First-principles data

r²SCAN run on CuSeO3·2H2O (space group P212121) finished: net magnetic moment μ = 0.00 Bohr magnetons per atom
r²SCAN run on Y2ScZrN4 (space group P2/m) finished: color coordinate L* = 38, CIELAB a* = -9, color parameter b* = -26, chroma (C*ab) = 27
HSEsol, Reuss's bound, as under hydrostatic pressure run on K2Ca(CO3)2 (space group R-3m) finished: bulk modulus K = 47 GPa; vs measured: bulk modulus = 48.8 GPa (single crystal, 298 K, single-crystal synchrotron XRD in helium to 6 GPa)
HSE06 run on SrMgInZn (space group R3m) finished: minimum optical phonon frequency ω_min at the Γ point (imaginary modes negative) = 78.02 1/cm
r²SCAN run on Sc4PdZn2Ga (space group R-3m) finished: unscreened Drude plasma energy = 3.85 eV, lowest plasmon energy = 13.63 eV, solar energy absorption of an opaque layer = 47 %, visible light transmission (VLT) through a 10 nm film = 34 %, hyperbolic spectral bandwidth Δ(ħω) = 0.00 eV, interband ε2 averaged over 800–2500 nm = 24
r2SCAN+rVV10 run on GeSiSe3 (space group C2/m), at 600 kelvin finished: median heat-carrier speed in the least thermally conductive direction = 1.1 km/s, median relaxation time of heat-carrying phonons along the lowest-κ direction = 13 ps
r2SCAN+U run on NiMoO4 (space group Cmcm), at 600 kelvin finished: lattice thermal conductivity = 4.7 W/(m·K), κ_lat without phonon-isotope scattering = 4.7 W/(m·K), lattice thermal conductivity κL for 100 nm grains = 3.6 W/(m·K), lattice heat diffusivity = 1.6 mm²/s, constant-volume heat capacity = 2.97 MJ/(m³ K), mode-heat-capacity-weighted average anharmonic linewidth as a percentage of frequency = 3.6
SOGGA run on Hf2ZrSnS8 (space group C2/m) (remark: doubtful: it includes the strain energy of another functional's geometry) finished: heat of formation = -1.23 eV atom⁻¹
r²SCAN run on Sr2CuIn (space group Amm2) finished: product of resistivity and electron mean free path along the least favourable axis = 50.4 ×10⁻¹⁶ Ω m²
r²SCAN run on Ba5PN5 (space group C2/m) finished: net magnetic moment μ = 0.00 Bohr magnetons per atom
r²SCAN run on MgTi6S12 (space group C2/m) finished: plasma energy ħω_p = 2.28 eV, Fermi velocity vF (rms) = 2.89 ×10⁵ m/s, λ × ρ0 = 29.0 ×10⁻¹⁶ Ω m², lowest Drude plasma frequency = 0.91 eV, largest intraband plasma frequency = 2.84 eV, resistivity–mean free path product along the best axis = 19.2 ×10⁻¹⁶ Ω m²
WC run on Ge3NbO8 (space group Cmmm), lattice fixed to that of Hf3NbO8 finished: mean density of states in a window of roughly ±0.4 eV centred on EF = 0.165 states/eV per atom